Computed values

- TiOsSi (space group Ima2): r2SCAN E above hull 0.0 meV atom⁻¹, atomization energy per atom 6.66 eV atom⁻¹, Fermi-level density of states 0.28 per eV per atom, unrenormalised electronic heat capacity coefficient 1.98 mJ/(mol K²), density ρ 10.35 g/cm^3, DFT+SOC formation energy -0.830 eV atom⁻¹
- tetragonal Zr4SiTe2 (space group I4/mcm): r2SCAN E above hull 33 meV atom⁻¹, atomization energy per atom 5.50 eV atom⁻¹, Fermi-level density of states 0.61 per eV per atom, unrenormalised electronic heat capacity coefficient 10.01 mJ/(mol K²), density ρ 6.86 g/cm^3, DFT+SOC formation energy -0.929 eV atom⁻¹
- trigonal La2Pd12Sb7 (space group P-3): r2SCAN E above hull 5 meV atom⁻¹, atomization energy per atom 4.26 eV atom⁻¹, Fermi-level density of states 0.33 per eV per atom, unrenormalised electronic heat capacity coefficient 16.4 mJ/(mol K²), density ρ 9.57 g/cm^3, DFT+SOC formation energy -0.683 eV atom⁻¹
- cubic TaNi3S4 (space group P-43m): r2SCAN E above hull 104 meV atom⁻¹, atomization energy per atom 4.86 eV atom⁻¹, Fermi-level density of states 0.32 per eV per atom, unrenormalised electronic heat capacity coefficient 6.08 mJ/(mol K²), density ρ 5.27 g/cm^3, DFT+SOC formation energy -0.638 eV atom⁻¹
- Mn2Co2GeSi (space group Pmc21): r2SCAN E above hull 37 meV atom⁻¹, atomization energy per atom 4.42 eV atom⁻¹, Fermi-level density of states 0.15 per eV per atom, unrenormalised electronic heat capacity coefficient 2.16 mJ/(mol K²), density ρ 7.28 g/cm^3
- rhombohedral Y3Pd7Au2 (space group R-3m): r2SCAN E above hull 164 meV atom⁻¹, atomization energy per atom 4.73 eV atom⁻¹, Fermi-level density of states 0.41 per eV per atom, unrenormalised electronic heat capacity coefficient 11.5 mJ/(mol K²), density ρ 10.45 g/cm^3, DFT+SOC formation energy -0.736 eV atom⁻¹
- Ti13S24 (space group P-1): r2SCAN E above hull 0.0 meV atom⁻¹, atomization energy per atom 5.10 eV atom⁻¹, Fermi-level density of states 0.40 per eV per atom, unrenormalised electronic heat capacity coefficient 34.8 mJ/(mol K²), density ρ 3.24 g/cm^3
- cubic plutonium sesquicarbide (Pu2C3) (space group I-43d): r2SCAN E above hull 0.0 meV atom⁻¹, atomization energy per atom 6.15 eV atom⁻¹, Fermi-level density of states 0.53 per eV per atom, unrenormalised electronic heat capacity coefficient 6.30 mJ/(mol K²), density ρ 12.22 g/cm^3, DFT+SOC formation energy -0.300 eV atom⁻¹; vs lab value: cohesive energy = 6.15 eV per atom (cubic, atomization energy from thermochemical data at 298 K), Sommerfeld coefficient = 90 mJ/(mol K²) (from 6.3 to 20 K, from the heat capacity, on a polycrystal), density = 12.7 g/cm³ (body-centred cubic), formation enthalpy = -149.4 kJ/mol (298 K)
- Mo3Te2Se2S2 (space group P3m1): r²SCAN+rVV10 E above hull 67 meV atom⁻¹, atomization energy per atom 4.46 eV atom⁻¹, Fermi-level density of states 0.07 per eV per atom, unrenormalised electronic heat capacity coefficient 1.53 mJ/(mol K²), density ρ 6.45 g/cm^3, DFT+SOC formation energy -0.613 eV atom⁻¹
- SrNi3 (space group R-3m): r2SCAN E above hull 27 meV atom⁻¹, atomization energy per atom 3.94 eV atom⁻¹, Fermi-level density of states 0.91 per eV per atom, unrenormalised electronic heat capacity coefficient 8.60 mJ/(mol K²), density ρ 6.07 g/cm^3
- orthorhombic CaAl2 (space group Imma): r2SCAN E above hull 32 meV atom⁻¹, atomization energy per atom 3.42 eV atom⁻¹, Fermi-level density of states 0.31 per eV per atom, unrenormalised electronic heat capacity coefficient 2.16 mJ/(mol K²), density ρ 2.30 g/cm^3; vs lab value: CaAl2 (Fd-3m): density = 2.405 g/cm³ (X-ray density)
- tetragonal Ti3FePd12 (space group P4/mmm): r2SCAN E above hull 0.0 meV atom⁻¹, atomization energy per atom 4.79 eV atom⁻¹, Fermi-level density of states 0.13 per eV per atom, unrenormalised electronic heat capacity coefficient 4.8 mJ/(mol K²), density ρ 10.44 g/cm^3